Simulation summary

[revPBE+D3, Reuss's bound, as under hydrostatic pressure] portlandite calcium hydroxide: bulk modulus = 38 GPa; vs experimental value: bulk modulus 37.8 GPa (powder, static compression)